DFT results

r2SCAN + SOC gives hole carriers in Ca2OTe (space group P4/nmm) a thermoelectric power at 900 K and a carrier density of 1e+18 cm⁻³ of 678 μV K⁻¹, a thermoelectric power at 900 K and a carrier density of 1e+19 cm⁻³ of 480 μV K⁻¹, a thermoelectric power at 900 K and a carrier density of 1e+20 cm⁻³ of 284 μV K⁻¹ and a thermoelectric power at 900 K and a carrier density of 1e+21 cm⁻³ of 111 μV K⁻¹.

HSE06 gives FeO10P2Ti2 (space group P21/c) a calculated band gap of 2.63 eV.

r2SCAN + SOC gives GaMgO4V (space group P4122) a m_L(V) with spins along the c direction of -0.012 μB and a m_orb(V) for M ∥ a of -0.035 μB.

r2SCAN predicts that hafnium titanate (space group P1) has a vibrational free energy at 50 K of 70 meV per atom, a vibrational free energy at 100 K of 68 meV per atom, a vibrational free energy at 200 K of 60 meV per atom, a vibrational free energy at 298 K of 45 meV per atom, a vibrational free energy at 600 K of -37 meV per atom and a vibrational free energy at 1000 K of -200 meV per atom.

r2SCAN gives SrSO3 (space group P21/m) (at 600 K) a cubic anharmonicity of the forces at classical thermal amplitudes as a percentage of the harmonic term of 20.

r2SCAN predicts that SrPdPtAl5 (space group Imm2) has a bulk elastic modulus of 86 GPa.

r2SCAN with HSE06 band edges gives Mg replacing Y (Mg_Y) in pseudowollastonite-type NO2SiY (space group C2/c) (site 4e at 0 0.01 0.25) (remark: further charges may be stable; By its imaginary polar vibration the perfect crystal would distort at 0 K, and these numbers are for the undistorted form) an unpaired-spin count for q = 0 of 1 and an unpaired-spin count for q = -1 of 0.00.

r2SCAN+U predicts that Be2CrF8K (space group R-3) has an enthalpy of formation of -3.30 eV per atom.

r2SCAN with HSE06 band edges gives a Th-on-Na antisite (Th_Na) in K3NaO6Th2 (space group C2/c) an acceptor ionization energy (-/0) of 5.22 eV.

r2SCAN predicts that BaF6KLa (space group P-6) has a nearest-neighbour La–F distance of 2.47 Å, a nearest-neighbour K–F distance of 2.55 Å and a nearest-neighbour Ba–F distance of 2.64 Å.

r2SCAN predicts that Li4O6RhSi (space group C2) has an energy above the ground-state hull of 47 meV per atom, a cohesive energy per atom of 4.90 eV per atom and a density of 4.25 g/cm^3.

r2SCAN+rVV10 predicts that BaIr (space group P63/mmc) has a barium 5d density of states at the Fermi energy per eV per barium atom of 0.33 and an iridium 5d density of states at the Fermi energy per eV per iridium atom of 0.83.

LDA+SOC predicts that zinc telluride (space group F-43m) has a calculated band gap of 0.76 eV. As measured, it has a band gap of 2.26 eV (bulk).

r2SCAN, for the best-conducting or the mean polarisation gives InNi4Sc (space group F-43m) (remark: above a zero of ε1 at 0.28 eV that is too damped to count) a lowest plasmon resonance energy (max-conductivity or avg. polarization) of 13.78 eV.

r2SCAN gives Al2Au6Zn (space group Fmmm) an enthalpy of formation of -0.25 eV per atom.

r2SCAN gives AlLa2Pt3Si4 (space group P-4m2) a reflectance at a wavelength of 450 nm of 46 %, a reflectance at a wavelength of 550 nm of 45 %, a reflectance at a wavelength of 633 nm of 45 % and a reflectance at a wavelength of 650 nm of 46 %.

r2SCAN gives Ba2Pd6ZnSn (space group C2/m) a worst-axis ρ_0λ of 40.5 ×10⁻¹⁶ Ω m².

r2SCAN predicts that BN2Ti4 (space group Cmcm) has a density of 4.98 g/cm^3, an energy above the convex hull of competing phases of 26 meV per atom, a cohesive energy per atom of 6.37 eV per atom and a density of states at the Fermi energy of 0.36 per eV per atom.

HSE06 gives MoNb2ReTe8 (space group P3m1) a magnetic moment per atom of 0.19 μB/atom.

PET-OMat-S+D3(BJ) (machine-learned potential) predicts that cesium tribromide (010) (space group Pnma) (13.1 Å film) has a specific surface energy of 0.13 J/m².

HSE06 predicts that Br2ClFrMn (space group Cmcm) (remark: not the ground state) has a density of 4.590 g/cm^3, a mean nearest-neighbour distance of 2.867 Å, a unit-cell parameter a of 7.801 Å, a b-axis lattice constant of 13.45 Å, a cell parameter along the c axis of 6.527 Å and a mean bond length at the Cl site for 2-fold coordination of 2.521 Å.

r2SCAN predicts that Hf replacing La (Hf_La) in a-La40O60 (at.%) (mean over sites) (remark: the same calculation in HSE06 failed its lab check; a learned potential made the glass) has a (0/+) thermodynamic transition level above the valence band edge of 3.25 eV, an acceptor ionization energy (-/0) of 3.37 eV and a (-/+) thermodynamic transition level above the valence band edge of 3.31 eV.

r2SCAN gives AmNa3O8V2 (space group P21/c) a volume per atom of 14.0 Å3/atom.

PET-OMAD-S (machine-learned potential) predicts that β-PbO2 (space group P42/mnm) (+2.4% biaxial strain in the (100) plane) has a volume per atom of 14.4 Å3/atom. Measurements on unstrained PbO2 (P42/mnm) find a volume of 13.88 Å³/atom (diffraction).

r2SCAN shifted to the HSE06 gap gives Ca11GaP9 (space group Iba2) a calculated absorption onset relative to the band gap of 0.20 eV, a direct absorption onset at α = 10 μm⁻¹ of 2.54 eV, an absorption coefficient at 589 nm from direct transitions of 0.00 per μm and an ideal PCE at 0.5 μm absorber thickness (direct transitions only) of 13.8 %.

r2SCAN + SOC gives GeHfO5Pb (space group C2/c) a hole-band spin splitting of 0.00 meV, a spin-splitting parameter α of the valence band of 0.00 eV Å, an energy separation of the spin-split conduction bands of 0.00 meV and a SOC-induced spin-splitting parameter α (conduction band) of 0.00 eV Å.

r2SCAN predicts that Ba2InPSn (space group P21/m) (on the lattice of Ba2GaSnP) has a mean nearest-neighbour distance of 2.781 Å and an avg. 1NN shell distance (In site) of 2.463 Å.

r2SCAN+U predicts that dysprosium orthoferrite (space group Pm-3m) (remark: 4f moments left out) has a magnetic moment per atom of 0.00 μB/atom.

r2SCAN+rVV10 predicts that a-Ge5Sb8Te37S50 (remark: a learned potential made the glass; this method failed its lab check; its conductivities tend to be low) has an Allen-Feldman thermal conductivity at 600 K of 0.149 W/mK.

revTPSS predicts that Hf2MoVN2 (space group Pm) has an electronic density of states near the Fermi level (within about 0.2 eV) of 0.579 states/eV per atom.

r2SCAN predicts that Au4BaCaIn2 (space group R-3m) has a V_zz(Ba) of -7.26 ×10²¹ V/m², an asymmetry parameter of the electric field gradient at Ba of 0.00, an absolute value of the nuclear quadrupole coupling constant of barium of 41.4 MHz, a highest NQR transition frequency for Ba of 20.7 MHz, a V_zz(Ca) of -0.65 ×10²¹ V/m² and an asymmetry parameter of the electric field gradient at Ca of 0.00.

r2SCAN+rVV10 predicts that Ba3MgNb2O9(01-11) on top of cubic PbTiO3(100) has an interface separation energy of 2.72 J/m², a minimum distance across the interface d_min of 1.85 Å and a potential step due to the interface dipole of -2.85 eV.